First-principles data

DFT (r2SCAN) gives VAu (space group R-3m) (remark: doubtful) a density of states N(E) averaged over approximately EF ± 0.2 eV of 1.141 states/eV per atom. r²SCAN+rVV10 predicts that sodium bismuth sulfide (NaBiS₂) (space group #92) has a bulk elastic modulus of 34 GPa. DFT (PBEsol) predicts that CoPtRu₅Ta₅ (space group #44) has a density of states N(E) averaged over approximately EF ± 0.4 eV of 0.781 states/eV per atom. hybrid DFT (HSE06) gives PdPt2F9 (space group C2) a calculated minimum direct band gap of 1.11 eV. DFT (r2SCAN) gives Ba2Hf7O16 (space group R-3) (at 600 K) a frequency below which phonons contribute 50% of κL of 63 1/cm and a frequency below which phonons contribute 90% of κL of 172 1/cm. r²SCAN+U predicts that O₂₄Ti₁₅V (space group #1) has a formation energy from the elements of -3.11 eV atom⁻¹. DFT (r2SCAN) predicts that Na3AlH6 (space group P21/c) (at 300 K) has a lattice contribution to the thermal conductivity parallel to a of 2.1 W m-1 K-1, a κL along b of 2.3 W m-1 K-1 and a c-axis lattice thermal conductivity of 2.4 W m-1 K-1. r²SCAN with HSE06 band edges gives Co replacing Cd in Cd₂OSe (space group #122) (under the most favorable growth conditions for the defect) a formation energy at the VBM for charge state +2 of 0.33 eV, a formation energy at the VBM for charge state +1 of -0.13 eV and a formation energy at the VBM for charge state 0 of 0.49 eV. Experimentally, undoped Cl2Cs2I2Sn (I4/mmm) has an optical gap of 2.62 eV. WC predicts that a neutral Cl monovacancy in Cl₂Cs₂I₂Sn (space group #139) (supercell size: 35 atoms) (remark: doubtful) has a calculated maximum gap around the Fermi energy of 0.724 eV. r²SCAN+rVV10 predicts that Ccce AuSn4(010) on P4/nmm LaSF(001) (remark: this method failed a lab check: work of separation) has a work of interfacial separation of 0.504 J/m^2. hybrid DFT (HSE06) gives CoGa2TeO8 (space group Cmmm) a calculated VBM–CBM gap of 2.40 eV. r²SCAN+rVV10 gives MgSe₂Sr (space group #166) (300 K) a median heat-carrier MFP of 11 nm, a median group velocity of heat-carrying phonons of 2.2 km/s and a median lifetime of heat-carrying phonons of 5.2 ps. r²SCAN+U gives As₂CeMnO₈ (space group #119) (300 K) a frequency below which phonons contribute 50% of κL of 69 1/cm and a frequency below which phonons contribute 90% of κL of 261 1/cm. r²SCAN+rVV10 predicts that AsSb₂Sn₆Te₃ (space group #12) has a centroid of the occupied Sb 5p PDOS (EF = 0) of -2.97 eV, an occupation n_4s per As atom of 1.7, a centroid of the occupied As 4s PDOS (EF = 0) of -10.80 eV, an occupation n_4p per As atom of 3.6, a centroid of the occupied As 4p PDOS (EF = 0) of -3.13 eV and an occupation n_5s per Te atom of 1.8. DFT (r2SCAN) gives Ag₂CaLa (space group #225) a lightness (L*) of 71, a CIELAB a* of -2, a CIELAB yellow-blue coordinate b* of -4 and a colour coordinate C* (CIELAB) of 4. DFT (r2SCAN) gives Co₂IrPt₂Rh₂ (space group #12) a formation energy from the elements of -0.01 eV atom⁻¹.